| Formula | Symmetry | Case | experiment | Functional | Remark | E_form [eV atom⁻¹] |
|---|---|---|---|---|---|---|
| rhombohedral Ni₂ZnGa₄ | R-3m, No. 166 | - | - | r²SCAN | - | -0.23 |
| CdS₀.₇₄₃Se₀.₂₅₇ | F-43m, No. 216 | chemically disordered alloy | - | r²SCAN+rVV10 | - | -0.77 |
| monoclinic Zn₂Ni₂O₅ | C2/m, No. 12 | - | - | r²SCAN+U | - | -1.23 |
| SrPb4Se4S | Immm | - | - | PET-OMat-S (machine-learned potential) | - | -0.86 |
| rhombohedral FeAl(BO₃)₂ | R-3, No. 148 | - | - | r²SCAN+U | - | -2.62 |
| RuCo | Pmma | - | - | MS-PBEl | doubtful: it includes the strain energy of another functional's geometry | 0.13 |
| trigonal TaReS₃Te | P3m1, No. 156 | - | - | LDA | - | -0.73 |
| monoclinic LaAg₂Cl₅ | C2/c, No. 15 | - | - | r²SCAN+rVV10 | - | -1.68 |
| NaBiCl6 | R-3m | - | - | r²SCAN | - | -0.89 |
| orthorhombic Ag₂BiAsSe₄ | Imma, No. 74 | - | - | r²SCAN | - | -0.18 |
| monoclinic KPbCoBr₅ | C2/c, No. 15 | - | - | r²SCAN+U+rVV10 | - | -1.10 |
| B2 PtAl | Pm-3m, No. 221 | - | PtAl (P213): formation enthalpy = -199.9 kJ/mol, or -1.036 eV/atom (quoted from the de Boer and Pretorius compilations) | PBEsol | - | -0.94 |
| hexagonal Ca₂RhZn₃ | P6₃/mmc, No. 194 | - | - | r²SCAN | - | -0.44 |
| tetragonal V₃MoC₄ | P4/mmm, No. 123 | - | - | PBEsol | - | -0.38 |
| V₃Si₀.₇₅Sn₀.₂₅ | Pm-3n, No. 223 | chemically disordered alloy | - | r²SCAN | - | -0.40 |
| monoclinic Mn₅NiSi₆ | P2₁, No. 4 | - | - | r²SCAN | - | -0.34 |